1. CdP₂Si [I4̄2d, #122]: DFT (PBEsol) lowest ω_opt(Γ) (< 0 if imaginary) 63.46 1/cm, Tr(κL)/3 at room temperature 11.88 W/m-K, 300 K lattice thermal conductivity (LTC) transverse to the c axis 12.26 W/m-K, lattice contribution to the c-axis thermal conductivity at room temperature 11.10 W/m-K, isotropic average of the lattice thermal conductivity tensor at room temperature in the absence of isotopic disorder 12.23 W/m-K; vs lab value: thermal conductivity 13.6 W/(m K) (295 K), thermal conductivity 13.6 W/(m K) (chalcopyrite, single crystal)
2. CZn₄ [Pm3̄m, #221]: PET-OMAD-S (machine-learned potential) lowest ω_opt(Γ) (< 0 if imaginary) -57.87 1/cm
3. CoLiSnTi [F4̄3m, #216]: DFT (PBEsol) lowest ω_opt(Γ) (< 0 if imaginary) 209.8 1/cm, ε∞ (isotropic average) 22.91, direction-averaged n(0) 4.786, birefringence Δn (ne − no) 0.000
4. AlAsGa₂InSb₃ [Pm, #6]: DFT (PBEsol) lowest ω_opt(Γ) (< 0 if imaginary) 28.15 1/cm
5. K₂SSbScTe₃ [Pm, #6]: DFT (r2SCAN) lowest ω_opt(Γ) (< 0 if imaginary) 49.42 1/cm, ε∞ (isotropic average) 8.318, direction-averaged n(0) 2.884
6. Ag₂Au₂CaSi₄Sr [C222, #21]: hybrid DFT (HSE06) lowest ω_opt(Γ) (< 0 if imaginary) 60.75 1/cm
7. Sr2Pb4Sb3As [Cm]: DFT (r2SCAN) lowest ω_opt(Γ) (< 0 if imaginary) 34.31 1/cm
8. AlLiPdTi [F4̄3m, #216]: BEEF-vdW lowest ω_opt(Γ) (< 0 if imaginary) 205.1 1/cm
9. MgSiZn [F4̄3m, #216]: PET-OMAD-S (machine-learned potential) lowest ω_opt(Γ) (< 0 if imaginary) 245.4 1/cm
10. CSi₅ [P6̄m2, #187], -1% uniaxial strain along [1-100]: MEAM (force field) lowest ω_opt(Γ) (< 0 if imaginary) 72.93 1/cm
11. Cu₃Hg₂Zn [P3̄m1, #164]: hybrid DFT (HSE06) lowest ω_opt(Γ) (< 0 if imaginary) 52.12 1/cm
12. As₃In₄N [Pmm2, #25]: DFT (r2SCAN) lowest ω_opt(Γ) (< 0 if imaginary) 47.93 1/cm